Calculated properties

Al2PSb [R3m], -3% biaxial strain in the (10-10) plane
functional: r2SCAN
lowest zone-center optical phonon frequency (negative if imaginary): 70.48 cm⁻¹
mean κ_lat (T = 300 K): 39.18 W/m-K
κL perpendicular to c at 300 K: 42.76 W/m-K
lattice thermal conductivity κL along c at 300 K: 32.02 W/m-K
mean phonon thermal conductivity κph at 300 K, excluding phonon-isotope scattering: 40.06 W/m-K

Sc2Rh5SiB2 [P4/mbm]
functional: r²SCAN + SOC
remark: The undoped crystal's own electrons and holes change the coefficient by 10 μV/K or more up to 10²¹ per cm³ at 300 K, up to 10²¹ at 600 K and up to 10²¹ at 900 K, and the second set's often at heavier doping and lower temperature too. Those values, of which some even have their sign reversed, hang on the overlap, and on giving electrons and holes the same relaxation time. r2SCAN can close a real gap. HSE06 gives these bands no gap
intrinsic conductivity per unit relaxation time (σ/τ) at T = 300 K: 210 ×10¹⁸ per Ω m s
intrinsic conductivity per unit relaxation time (σ/τ) at T = 600 K: 200 ×10¹⁸ per Ω m s
intrinsic conductivity per unit relaxation time (σ/τ) at T = 900 K: 200 ×10¹⁸ per Ω m s

Pb2Sr3O7 [Cmcm]
functional: r2SCAN
volume per atom: 16 Å³ per atom

AlZn5La2(010) slab [Cmcm]
functional: r²SCAN+rVV10
work function Φ: 3.0 eV

Nb3MgO8(010) slab [Cm], outermost layer Nb3MgO8, subsurface Nb3MgO8
functional: r2SCAN
surface energy γ: 0.8 J m-2

In2Ca2S5, two-dimensional (2D) nanosheet, two layers, parallel, S over S
functional: rVV10
binding energy per unit area between the two layers: 0.183 J m-2

UCaBa2O6 [Fm-3m]
functional: PBEsol
E_form: -3.2 eV atom⁻¹
measured: UCaBa2O6 (perovskite type): formation enthalpy -3.4159 eV/atom (298.15 K, solution calorimetry)

D022 TaPd3 [I4/mmm], at 5 GPa
functional: r2SCAN
volume per atom: 15 Å³ per atom
measured: TaPd3 (I4/mmm) at ambient pressure: volume 15.01 Å³/atom (diffraction)